Task: estimate the DFT (r2SCAN) result for TaGa in P213.
Answer: mean atomic volume 17 Å^3/atom

Task: estimate the PBE0 result for Ag6Mo10O33 in P-1 (remark: it relaxed far from the starting structure).
Answer: mean atomic volume 14 Å^3/atom
Experimentally, it has a volume of 13.71 Å³/atom (diffraction).

Task: estimate the vdW-DF3-opt2 result for BaSi2 in P4332 (+1.5% uniaxial strain along [001]).
Answer: mean atomic volume 25 Å^3/atom
In experiments on unstrained BaSi2 (P-3m1), the volume is 25.20 Å³/atom (diffraction).

Q: What does DFT (r2SCAN) give for Fe4Ga3Ge in R3?
A: The mean atomic volume is 13 Å^3/atom.

Q: What does DFT (r2SCAN) give for Sn2ZrO4 in P42/mbc?
A: The mean atomic volume is 17 Å^3/atom.

Task: estimate the PET-OMat-S (machine-learned potential) result for TiZrMoIr in F-43m.
Answer: mean atomic volume 17 Å^3/atom

Task: estimate the DFT (r2SCAN) result for MgTi4S8 in R-3m.
Answer: mean atomic volume 19 Å^3/atom

Q: What does DFT (r2SCAN) give for HfCo3P2 in C2/m?
A: The mean atomic volume is 12 Å^3/atom.

Task: estimate the DFT (r2SCAN) result for Zn3Y6Al2In in Immm.
Answer: mean atomic volume 24 Å^3/atom

Q: What does DFT (r2SCAN) give for cubic CaSiO3 perovskite in Pm-3m?
A: The mean atomic volume is 9 Å^3/atom.
Measurements on CaSiO3 (P-1) find a volume of 13.26 Å³/atom (diffraction).

Q: What does r2SCAN+rVV10 give for CdBeSe2 in I-42d?
A: The mean atomic volume is 22 Å^3/atom.

Task: estimate the DFT (r2SCAN) result for Al2Mo3O12 in Pbcn.
Answer: mean atomic volume 15 Å^3/atom

Q: What does r2SCAN+rVV10 give for Hg4TeS3 in Pmn21?
A: The mean atomic volume is 28 Å^3/atom.

Q: What does r2SCAN+rVV10 give for Fe3CrC2O4F12 in Cm?
A: The mean atomic volume is 13 Å^3/atom.

Q: What does DFT (r2SCAN) give for K2YbNb6Cl18 in R-3?
A: The mean atomic volume is 24 Å^3/atom.

Q: What does r2SCAN+U give for LaCuNb2O7Cl in Pbam?
A: The mean atomic volume is 15 Å^3/atom.

Task: estimate the r2SCAN+rVV10 result for CuCoCr2Te6 in Imma.
Answer: mean atomic volume 24 Å^3/atom

Q: What does DFT (r2SCAN) give for LiPd6In2B in Fm-3m?
A: The mean atomic volume is 15 Å^3/atom.

Task: estimate the r2SCAN+rVV10 result for Sc3PbC in Pm-3m.
Answer: mean atomic volume 19 Å^3/atom

Q: What does DFT (LDA) give for NiZnAl in P42/mmc?
A: The mean atomic volume is 14 Å^3/atom.

Task: estimate the DFT (PBEsol) result for AlPOTeSe2 in P1.
Answer: mean atomic volume 25 Å^3/atom

Task: estimate the r2SCAN+rVV10 result for Ce3TiSb5 in P63/mcm.
Answer: mean atomic volume 27 Å^3/atom
As measured, it has a volume of 26.65 Å³/atom (295 K, diffraction).

Task: estimate the PET-MAD-S 1.6 (machine-learned potential) result for Ag5Au3 in P4/mmm.
Answer: mean atomic volume 18 Å^3/atom

Task: estimate the DFT (r2SCAN) result for MgPH in C2.
Answer: mean atomic volume 17 Å^3/atom

Task: estimate the hybrid DFT (HSE06) result for ZrSiPo in P4/nmm.
Answer: mean atomic volume 24 Å^3/atom

Q: What does DFT (r2SCAN) give for Na2UO4 in Pccn?
A: The mean atomic volume is 15 Å^3/atom.
When it is measured, the volume is 14.49 Å³/atom (diffraction).

Task: estimate the DFT (PBEsol) result for LiPr2Se3H in Immm.
Answer: mean atomic volume 20 Å^3/atom

Task: estimate the BLYP result for B2 YCd in Pm-3m.
Answer: mean atomic volume 27 Å^3/atom
As measured, it has a volume of 25.72 Å³/atom (diffraction).

Task: estimate the PET-OMAD-S (machine-learned potential) result for Ta3Mo5 in P4/mmm.
Answer: mean atomic volume 16 Å^3/atom

Q: What does PET-OMat-S (machine-learned potential) give for Cu4SnSiS6 in Cm?
A: The mean atomic volume is 19 Å^3/atom.

Task: estimate the PET-MAD-S 1.6 (machine-learned potential) result for Ga2Al2N3P in Cmm2 (biaxially strained by +0.5% in the (001) plane).
Answer: mean atomic volume 13 Å^3/atom

Q: What does DFT (r2SCAN) give for Cu5Al in P-62m?
A: The mean atomic volume is 12 Å^3/atom.